[PBE] fluorite-type barium difluoride: calculated E_g = 6.60 eV; vs experimental value: band gap = 10.5 eV
[PBE+D3(BJ)] Bi3SbSe2Te4 (space group Cm), sheet, 1 layer: cleavage energy = 0.46 J/m²
[PBEsol] HfRuNiSi2 (space group I-4m2): mean atomic volume = 14.1 Å³/atom
[PET-OMAD-S (machine-learned potential)] Co2IrAl3 (space group P-3m1, no. 164): arithmetic mean of the Voigt and Reuss shear moduli = 100.9 GPa, aggregate Young's modulus Y (VRH) = 258.4 GPa, max. Γ phonon freq. (computed cell) = 382.0 cm⁻¹, mixing energy relative to CoAl and IrAl in the Pm-3m structure = 11.15 meV/atom, Voigt-Reuss-Hill Poisson ratio ν_VRH = 0.280, isotropic aggregate V_P = 6.065 km s⁻¹
[PBEsol] ordered Rb2Se0.5S0.5 (space group P4/mmm, no. 123): mean atomic volume = 39.8 Å³/atom
[SevenNet-l3i5 (machine-learned potential)] dibarium nitride (Ba2N) (space group R-3m, no. 166), (0001) in-plane biaxial strain of +3%, no out-of-plane cell relaxation: wavenumber of the lowest-lying optical phonon at the Brillouin zone centre (negative if imaginary) = 50.53 cm⁻¹
[LDA] lutetium(III) nitride (LuN) (space group Fm-3m, no. 225): DOS near E_F (about ±0.2 eV) = 0.052 states/eV per atom
[r2SCAN+rVV10] TlLuS2 (space group R3m): mean atomic volume = 24.7 Å³/atom
[the Bethe-Salpeter equation (on r2SCAN's bands)] LiNbO2F2 (space group I-4m2, no. 119), gap: G0W0: BSE binding energy of the lowest singlet exciton = 0.739 eV, first bright exciton energy above S_1 = 0.000 meV, total oscillator strength of the lowest bright exciton = 5.09 per nm³, oscillator strength of the first bright exciton along its strongest polarization direction = 7.6 per nm³, exciton singlet–triplet splitting = 87.2 meV
[r2SCAN] Li2AuAl (space group F-43m, no. 216): minimum plasma energy over polarizations = 7.89 eV, solar-weighted absorptance of a planar surface = 15 %, quasi-static Q_LSPR (−ε_1/ε_2) at 633 nm = 4.90, reflectivity at 633 nm = 91 %, daylight transmittance at a film thickness of 10 nm = 59 %, variation of reflectance R with polarisation at 633 nm = 0 points
[r2SCAN, from the Fermi surface] CsPt6P2 (space group I4/mmm, no. 139): average plasma frequency = 3.29 eV
[r2SCAN+rVV10] hafnium(IV) sulfide (HfS2) (space group Pnma, no. 62) (remark: without LO-TO splitting): highest optical phonon frequency at Γ = 374 cm⁻¹; vs experimental value: HfS2 (P-3m1): highest zone-centre phonon = 338 cm⁻¹ (Raman at room temperature)
[PBE+D3(BJ)] Ga2TeSe (space group Cm), sheet, 1 layer: cleavage energy = 0.31 J/m²
[HSE06] Fe2O3 (space group Imma): D_calc = 4.85 g/cm3; vs experimental value: Fe2O3 (hematite, R-3c): density = 5.2 g/cm³ (298 K)
[r2SCAN+rVV10] O1-CoO2 (space group P-3m1) (remark: the magnetic order is undecided): maximum magnetic moment on an individual atom = 0.85 Bohr magnetons, J_s = 0.00 T
[HSE with 33% exact exchange] CuGaSe2:Zn ([Zn] = 10^19.4 cm⁻³, growth temperature 375 °C, anion share 1, Cu share 1): decimal logarithm of the hole number density per cubic centimetre = 19.07, acceptor level E_A = 0.0408 eV, supersaturation (μ − μ_sat) = -0.0210 eV